Simulation summary

Crystal & Space group & System & Theory & Remark & Result & measured \\
\hline
rhombohedral LiBrCl2 & R-3m, No. 166 & - & r2SCAN & - & volume 24.2 Å³/atom & - \\
monoclinic GaB2N2P & Cm, No. 8 & 15 GPa & rev-vdW-DF2 & - & longest Ga bond length in the first coordination shell 1.818 Å; relative change in volume ΔV/V0 -18.41 % & - \\
CsCl-type BeRh & - & - & PBE & - & ΔEf -0.60 eV atom⁻¹ & - \\
monoclinic MoTiP4 & Cm, No. 8 & - & PET-OMAD & - & temperature derivative of pressure at constant volume and 300 K from a machine-learned interatomic potential 3.41 MPa/K & - \\
monoclinic Na2TeO3 & P21/c, No. 14 & - & r²SCAN+rVV10 & - & calculated density 4.37 g cm⁻³; signed distance to the hull of all other phases (positive above) -55 meV atom⁻¹; crystal binding energy relative to isolated atoms 3.89 eV atom⁻¹ & - \\
tetragonal Fe4Nb4Si7 & I4/mmm, No. 139 & - & r2SCAN & - & volume 13.2 Å³/atom & - \\
cubic C & Fd-3m, No. 227 & 12 GPa & PET-OMat-S (machine-learned potential) & - & volume 5.6 Å³/atom & C (Fd-3m) at ambient pressure: volume = 5.67 Å³/atom (diffraction) \\
TlLaSiS4 & P21 & - & r2SCAN & - & total magnetic moment per atom 0.00 μB/atom & - \\
rhombohedral ZrNiCl6 & R-3, No. 148 & - & r²SCAN+U & - & calculated density 3.24 g cm⁻³ & - \\
tetragonal Rb4HCl3 & P4/mmm, No. 123 & - & PBEsol & without LO-TO splitting & top zone-centre optical mode 534 cm-1 & - \\
rock-salt TaC & Fm-3m, No. 225 & 15 GPa & PBEsol & without LO-TO splitting & top zone-centre optical mode 606 cm-1 & - \\
CoNbF6 & Fm-3m & - & PBE & - & ΔEf -2.57 eV atom⁻¹ & - \\
trigonal HgLuNaF6 & P-3, No. 147 & - & PBE0 & - & calculated minimum direct energy gap 6.21 eV; calculated E_gap with SO coupling 5.99 eV; calculated density 7.72 g cm⁻³; signed distance to the hull of all other phases (positive above) 4 meV atom⁻¹ & - \\
NaB3O5 & I-42d & - & r²SCAN+rVV10 & - & volume 13.2 Å³/atom & NaB3O5 (P21/c): volume = 11.12 Å³/atom (diffraction) \\
tetragonal MgNaAs & P4/nmm, No. 129 & under biaxial strain of -2% in the (001) plane & PBEsol & - & hole conductivity effective mass (directional harmonic mean) 0.493 m0; strain energy Es 4.993 meV atom⁻¹; mean biaxial stress (tension positive) -1.651 GPa & - \\
tetragonal Al2GaBN4 & I-42m, No. 121 & - & HSE06@PBE & - & calculated bandgap 4.35 eV & - \\
HgAsS3 & P-1 & - & r²SCAN+rVV10 & - & static dielectric constant ε0 25.0 & - \\
CsPaS3 & Pm-3m & - & DD-r²SCANH with spin-orbit coupling & - & DD-r2SCANH minimum direct gap minus fundamental gap 0.00 eV & - \\
O'3-NiNaO2 & C2/m, No. 12 & - & PET-OMat-S (machine-learned potential) & - & bulk modulus B 98 GPa & bulk modulus = 119.6 GPa (monoclinic Jahn-Teller distorted layered, 290 K, high-pressure neutron powder diffraction) \\
tetragonal SnSrNa2S4 & I-42m, No. 121 & - & HSE06 & - & calculated minimum direct energy gap 3.64 eV & SnSrNa2S4 (R3c): band gap = 3.12 eV (powder, optical absorption edge) \\
ThGeO4 & I41/amd & - & r2SCAN & - & calculated density 7.07 g cm⁻³; signed distance to the hull of all other phases (positive above) -4 meV atom⁻¹; crystal binding energy relative to isolated atoms 6.51 eV atom⁻¹ & density = 7.16 g/cm³ (zircon (β), X-ray density) \\
Ge2As2Te5 & P-3m1 & - & r²SCAN+D4 & - & calculated Kane energy parameter of the lowest vertical band-to-band transition 3.33 eV; calculated offset of the absorption edge above Eg 0.15 eV & - \\
trigonal Ge2O & P-3m1, No. 164 & - & PBEsol & - & volume 14.1 Å³/atom & - \\
Fe3Se4 & I-42m & - & r2SCAN & - & largest site-resolved magnetic moment 3.49 μ_B & Fe3Se4 (monoclinic Cr3S4 type, C2/m): ordered moment = 2.89 μB (powder, for Fe, 4.2 K, neutron diffraction) \\
orthorhombic PaTe3 & Cmcm, No. 63 & - & rev-vdW-DF2 & - & ΔEf -0.70 eV atom⁻¹ & - \\
orthorhombic AuNbGe & Pnma, No. 62 & - & r2SCAN & - & total magnetic moment per atom 0.00 μB/atom & - \\
tetragonal Nb2CaO6 & P42/mnm, No. 136 & under biaxial strain of -3.6% in the (001) plane & HSE06 & - & calculated bandgap 3.66 eV & - \\
rhombohedral AlGa2ScO6 & R3, No. 146 & - & r2SCAN & - & me* 0.39 m0 & - \\
orthorhombic FeNd3O6 & Cmc21, No. 36 & - & r²SCAN+U & - & ΔEf -3.25 eV atom⁻¹ & - \\
tetragonal GaBiN2 & P-4m2, No. 115 & - & PET-MAD-S 1.6 (machine-learned potential) & - & lowest q = 0 optical phonon frequency ν_opt (minus sign if imaginary) 126.6 cm-1 & - \\
zinc-blende GaN & F-43m & (110) surface, 9.5 Å film & HSE06@PBE & - & calculated min. direct gap 2.811 eV & bulk GaN (cubic, F-43m): band gap = 3.23 eV (300 K) \\
Sc2MgAl2Si2 & C2/m & - & PBE & - & calculated density 2.96 g cm⁻³; crystal binding energy relative to isolated atoms 4.16 eV atom⁻¹; density of states at the Fermi level 0.37 per eV per atom & - \\